Computed values

| compound | symmetry | system | experiment | theory | remark | result |
|---|---|---|---|---|---|---|
| ordered Mg₀.₅Zn₀.₅Se | P3m1, #156 | - | - | r2SCAN+rVV10 and r2SCAN | signs depend on the cell's orientation | piezoelectric stress coefficient (e15) 0.14 C/m²; piezoelectric stress coefficient (e22) 0.15 C/m²; piezoelectric stress coefficient (e31) 0.14 C/m²; piezoelectric stress coefficient (e33) -0.24 C/m² |
| monoclinic HfO2 | P21/c | C on O's site next to Ti on Hf's site | - | DFT-HSE06 | some electrons of C_O–Ti_Hf(-3) may be the host's own | binding energy (positive if they attract) (Fermi level at the conduction band's bottom) -0.95 eV |
| Cu2AgAu2Ga2 | C2/m | - | - | DFT-r2SCAN | - | resistivity times mean free path along worst axis 13.8 ×10⁻¹⁶ Ω m² |
| Zn5In2S8 | I-4m2 | electrons | - | HSE06+SOC | - | highest power factor over relaxation time (300 K) 1.8 ×10¹⁰ W/(m K² s); highest power factor over relaxation time (600 K) 5.0 ×10¹⁰ W/(m K² s); highest power factor over relaxation time (900 K) 9.3 ×10¹⁰ W/(m K² s) |
| GaSiPSe | R3m, #160 | - | - | r2SCAN+rVV10 | - | volume 22.4 Å³/atom |
| Sm2CuAs3O | Pnma | - | - | DFT-HSE06 | 4f levels left out | theoretical band gap 0.00 eV |
| C₈H₂Mn₂O₆ | R-3, #148 | - | - | r2SCAN+rVV10 | - | elastic constant (C11) 32.6 GPa; elastic constant (C12) 29.4 GPa; elastic constant (C13) 13.4 GPa; elastic constant (C33) 30.6 GPa; elastic constant (C44) 15.4 GPa; elastic constant (C14) 3.1 GPa |
| YSmNa₂Te₄ | P2/m, #10 | - | - | r2SCAN+rVV10 shifted to the HSE06 gap | - | refractive index at long wavelengths 2.63; electronic permittivity 6.90; refractive index at 589 nm 2.99; birefringence at long wavelengths 0.169; birefringence at 589 nm 0.317; onset of direct absorption at 1 per μm 2.76 eV |
| In₅Zn₂Hf₄ | P2/m, #10 | - | - | DFT-r2SCAN | - | energy of formation -0.26 eV/atom |
| ordered ZrGe₀.₅Si₁.₅ | Pmmn, #59 | - | - | DFT-r2SCAN | - | density 5.49 g/cm³; energy above competing phases 21 meV/atom; cohesive energy 5.51 eV/atom; states at Fermi level 0.21 per eV per atom |
| 4H SiC (11-20)/ZnO (10-10) interface | - | - | - | r2SCAN+rVV10 with HSE06 band edges | - | valence offset (film less substrate) 1.82 eV; conduction offset (film less substrate) 2.44 eV |
| Al₃Ga₂P₄As | Imm2, #44 | - | - | PET-OMAD-S (machine-learned potential) | - | lowest optical phonon at the zone centre (negative if imaginary) 71.75 cm⁻¹ |
| TaFeCoNi | Pmmm | - | - | DFT-r2SCAN | - | magnetisation 0.45 T; spin polarisation at Fermi level -90 % |
| telluronevskite (Bi3TeSe2) | P-3m1 | - | - | r2SCAN+rVV10 | - | elastic constant (C11) 78.6 GPa; elastic constant (C12) 25.8 GPa; elastic constant (C13) 24.3 GPa; elastic constant (C33) 37.1 GPa; elastic constant (C44) 23.7 GPa; elastic constant (C14) 12.9 GPa |
| Mg₆CaSr₅ | Immm, #71 | - | - | DFT-r2SCAN | - | mean Bader charge (Sr) 1.13 e; mean Bader charge (Ca) 1.20 e; mean Bader charge (Mg) -1.15 e |
| Ni₁₂SiSb₃ | P4/mmm, #123 | - | - | DFT-r2SCAN | - | absorption of a small sphere in water (400 to 700 nm) 20 μm²/μm³; absorption of a small sphere in water (700 to 1350 nm) 3.1 μm²/μm³ |
| ZnSbI | Cmcm, #63 | - | - | DFT-HSE06 | - | theoretical least direct gap 1.20 eV; theoretical band gap with spin-orbit coupling 1.10 eV; theoretical least direct gap with spin-orbit coupling 1.10 eV |
| Ga₅MnV₆ | Cmmm, #65 | - | - | DFT-r2SCAN | - | field gradient Vzz (Mn) -6.20 ×10²¹ V/m²; field gradient's asymmetry (Mn) 0.01; quadrupole coupling size (Mn) 49.4 MHz; highest NQR line (Mn) 14.8 MHz |
| GaInIr | P-62m, #189 | - | - | DFT-r2SCAN | - | nearest neighbours (Ir–Ga) 2.59 Å; nearest neighbours (Ir–In) 2.76 Å |
| (010) U₂La₃O₁₀ surface | C2/m, #12 | - | - | DFT-r2SCAN | - | surface energy 1.32 J/m2 |
| AgYS₂ | C2, #5 | - | - | PET-OMAD-S (machine-learned potential) | without LO-TO splitting | top optical phonon 288 cm-1 |
| Tl2ThI2Br4 | C2/m | - | - | r2SCAN+rVV10 | - | energy above hull 46 meV/atom; cohesive energy 3.58 eV/atom; density 5.89 g/cm³; formation energy with spin-orbit coupling -1.331 eV/atom |
| PdZn₂K₃F₉ | P-3m1, #164 | - | - | DFT-r2SCAN | - | distance to the next valence band of its spin 0.15 eV |
| HfScLaO₅ | P2₁/c, #14 | - | - | DFT-r2SCAN | - | density 7.42 g/cm³; cohesive energy 7.31 eV/atom |
| GaCsTe₂ | I-42d, #122 | - | - | DFT-r2SCAN | - | bulk modulus 20 GPa |
| Bi₂ZnMg₂CaN₆ | P1, #1 | - | - | DFT-r2SCAN | - | mean electron mass 0.14 m_e |
| La2Bi4O9 | C2 | (100) surface | - | r2SCAN+rVV10 | the crystal distorts in a learned potential | surface semilocal electron affinity 2.46 eV; surface semilocal ionisation energy 4.30 eV |
| NbPd6Ag | P4/mmm | - | - | DFT-r2SCAN | - | plasma frequency 4.36 eV; rms Fermi velocity 4.27 ×10⁵ m/s; resistivity times mean free path 12.9 ×10⁻¹⁶ Ω m²; lowest plasma frequency 3.10 eV; highest plasma frequency 4.87 eV; resistivity times mean free path along best axis 11.2 ×10⁻¹⁶ Ω m² |
| (001) CrZrP surface | Pnma, #62 | terminated by Zr over P | - | DFT-r2SCAN | - | surface energy 2.15 J/m2 |
| NiPt | P2/m | - | Ni0.5Pt0.5 (alloy, Fm-3m): saturation moment per atom = 0.22 μB (average moment per atom) | r2SCAN+SOC | - | spin magnetisation 0.53 T |
| GaInPAs | R3m, #160 | - | - | DFT-r2SCAN | - | lattice constant a 4.087 Å; lattice constant c 40.25 Å; density 4.969 g/cm³; mean distance to the nearest neighbour 2.454 Å |
| AlNiMn | P4/nmm, #129 | - | - | DFT-PBEsol | - | volume 11.3 Å³/atom |